Simulation summary

Calculations on the (211) surface plane of cubic YSn3 with r²SCAN yield a work function of 3.90 eV.
With r²SCAN, we obtain for tetragonal V3Cr2Co (P4/mmm, #123) a density of 7.08 g/cm³.
With r²SCAN, we obtain for rhombohedral MnPt2Sn4 (R-3m, #166) (remark: metallic, and in good metals electrons carry most of the heat) a bulk over shear modulus of 2.22, a longitudinal sound speed of 3.87 km/s, a transverse sound speed of 2.06 km/s, a mean sound speed of 2.30 km/s, a Debye temperature of 245 K and a minimum lattice thermal conductivity of 0.57 W/(m K).
With HSE06, we obtain for the C–S complex (C_{i}–S_{C}) in cubic carbon (Fd-3m, #227) (remark: the host may rearrange around S_C–C_i(-1)) a binding energy (positive if they attract) (S_C(0) + C_i(-1) → S_C–C_i(-1)) of 5.61 eV.
With r2SCAN+rVV10, we obtain for the (010) surface plane of orthorhombic InGaAlSb3 (Imm2, #44) (terminated by InGaAlSb3 over InGaAlSb3) an outer atoms move out from slab middle (In) of -0.51 Å, an outer atoms move out from slab middle (Ga) of -0.52 Å and an outer atoms move out from slab middle (Al) of -0.55 Å.
Calculations on NiTe2/1L-GaSe with r2SCAN+rVV10 yield a unrelaxed work of separation of 0.263 J/m², a spacing of 3.47 Å, a work function of the contact of 4.66 eV and a change of vacuum level on adding the sheet of -0.156 eV.
With r²SCAN, we obtain for orthorhombic CuAg2Zn6 (Cmmm, #65) an interband ε2 (3 eV) of 12 and an interband ε2 (5 eV) of 2.9.
With r²SCAN, we obtain for Ti5IrPt4 (P4/mmm) a states at Fermi level with spin-orbit coupling of 0.64 per eV per atom and a cohesive energy with spin-orbit coupling of 5.98 eV/atom.
Calculations on monoclinic K2NaNpO4 (P2/m, #10) with r2SCAN+U yield a site moments (Np) of 1.74 μB.
With r2SCAN+rVV10, we obtain for orthorhombic ZrP2S6 (Fdd2, #43) an electrons per atom (filled shells, Zr 4d) of 2.6, an electrons per atom (filled shells, P 3p) of 2.9, an electrons per atom (filled shells, S 3p) of 4.5 and a band centre from the valence band top (filled shells, S 3p) of -2.12 eV.
With OFR2, we obtain for tetragonal Zr2Ga (I4/mcm, #140) a net moment of 0.00 μB per atom.
Calculations on tetragonal Rb4W4O13 (P4/mmm, #123) with r²SCAN yield an energy of formation of -2.27 eV per atom.
With r²SCAN, we obtain for tetragonal EuMg2H6 (P4/mmm, #123) a bulk over shear modulus of 1.70, a longitudinal sound speed of 5.11 km/s, a transverse sound speed of 2.93 km/s, a mean sound speed of 3.26 km/s, a Debye temperature of 420 K and a minimum lattice thermal conductivity of 1.1 W/(m K).
With r2SCAN+rVV10, we obtain for orthorhombic K2AuTaSe4 (Fddd, #70) an electrons per atom (filled shells, K 3p) of 6.0, a band centre from the valence band top (filled shells, K 3p) of -13.77 eV, an electrons per atom (filled shells, Au 5d) of 9.6, a band centre from the valence band top (filled shells, Au 5d) of -3.64 eV, an electrons per atom (filled shells, Ta 5d) of 3.8 and an electrons per atom (filled shells, Se 4p) of 4.7.
With B1WC, we obtain for gurimite (barium orthovanadate) a theoretical band gap of 5.25 eV. In the lab, Ba3V2O8 (R-3m) shows a band gap of 3.57 eV (powder, UV-vis diffuse reflectance).
With r2SCAN+rVV10, we obtain for triclinic C6H11N2O4P (P-1, #2) a shear modulus of 6.7 GPa, a Young's modulus of 17.1 GPa, a Poisson ratio of 0.27, a density of 1.60 g/cm³, a hydrostatic bulk modulus of 9.7 GPa and a universal anisotropy index of 4.4.